First-principles data

When Heusler ScPd$_2$Al in Fm$\bar{3}$m is calculated with GGA-PBEsol, the lowest optical phonon at the zone centre (negative if imaginary) is 101.2 cm⁻¹, the mean linear thermal expansion coefficient at 300 K is 13.14 10⁻⁶/K, the mean Grüneisen parameter at 300 K is 2.283, the heat capacity at constant pressure at 300 K is 97.68 J/(mol K) and the entropy at 298.15 K is 140.00 J/(mol K).
When α-TiAu is calculated with PET-OMAD-S (machine-learned potential), the lowest optical phonon at the zone centre (negative if imaginary) is 105.9 cm⁻¹, the mean linear thermal expansion coefficient at 300 K is 10.23 10⁻⁶/K, the mean Grüneisen parameter at 300 K is 1.931, the heat capacity at constant pressure at 300 K is 47.78 J/(mol K) and the entropy at 298.15 K is 69.44 J/(mol K).
When ε-HfH$_2$ is calculated with GGA-PBEsol, the lowest optical phonon at the zone centre (negative if imaginary) is 1091 cm⁻¹, the mean linear thermal expansion coefficient at 300 K is 5.525 10⁻⁶/K, the mean Grüneisen parameter at 300 K is 1.342, the heat capacity at constant pressure at 300 K is 29.481 J/(mol K) and the entropy at 298.15 K is 40.92 J/(mol K).
When full-Heusler HfNi$_2$Sn in Fm$\bar{3}$m is calculated with PET-OMAD-S (machine-learned potential), the lowest optical phonon at the zone centre (negative if imaginary) is 116.2 cm⁻¹, the mean linear thermal expansion coefficient at 300 K is 14.65 10⁻⁶/K, the mean Grüneisen parameter at 300 K is 2.546, the heat capacity at constant pressure at 300 K is 99.68 J/(mol K) and the entropy at 298.15 K is 158.48 J/(mol K).
We ran GGA-PBEsol on C15 CaAl2 in Fd-3m and found that its lowest optical phonon at the zone centre (negative if imaginary) is 183.7 cm⁻¹, its mean linear thermal expansion coefficient at 300 K is 15.96 10⁻⁶/K, its mean Grüneisen parameter at 300 K is 1.526, its heat capacity at constant pressure at 300 K is 71.79 J/(mol K) and its entropy at 298.15 K is 85.50 J/(mol K). As measured, it has a standard entropy of 85.4 J/(mol K) (298 K).
We ran PET-OMAD-S (machine-learned potential) on hexagonal TiB$_2$ (at 2.5 GPa) and found that its lowest optical phonon at the zone centre (negative if imaginary) is 509.4 cm⁻¹, its mean linear thermal expansion coefficient at 300 K is 5.485 10⁻⁶/K, its thermal expansion coefficient across the c axis at 300 K is 2.115 10⁻⁶/K, its thermal expansion coefficient along the c axis at 300 K is 12.23 10⁻⁶/K, its mean Grüneisen parameter at 300 K is 1.416 and its heat capacity at constant pressure at 300 K is 43.95 J/(mol K). Experimentally, TiB2 (P6/mmm) at ambient pressure has a linear thermal expansion coefficient of 8.1 10⁻⁶/K (298 to 1573 K) and a linear thermal expansion coefficient of 6.63 10⁻⁶/K (polycrystal, in the basal plane, 298 to 1023 K, high-temperature X-ray diffraction). Experimentally, TiB2 (hexagonal, P6/mmm) at ambient pressure has a linear thermal expansion coefficient of 8.6 10⁻⁶/K (along c, 298 to 1273 K) and a heat capacity of 43.8 J/(mol K) (ceramic, 300 K).
When ThCr2Si2-type ScCo$_2$Si$_2$ is calculated with PET-OMAD-S (machine-learned potential), the lowest optical phonon at the zone centre (negative if imaginary) is 196.7 cm⁻¹, the mean linear thermal expansion coefficient at 300 K is 8.419 10⁻⁶/K, the mean Grüneisen parameter at 300 K is 1.543, the heat capacity at constant pressure at 300 K is 106.95 J/(mol K) and the entropy at 298.15 K is 109.25 J/(mol K).
We ran GGA-PBEsol on fluorite-type AuIn$_2$ (at 3 GPa) and found that its lowest optical phonon at the zone centre (negative if imaginary) is 127.9 cm⁻¹, its mean linear thermal expansion coefficient at 300 K is 13.46 10⁻⁶/K, its mean Grüneisen parameter at 300 K is 1.954, its heat capacity at constant pressure at 300 K is 75.48 J/(mol K) and its entropy at 298.15 K is 134.46 J/(mol K).